| Element | Ionization potential (kJ/mol) |
|---|---|
| argon | 1521 |
| scandium | 633 |
| arsenic | 944 |
| lead | 716 |
| zirconium | 640 |
| samarium | 545 |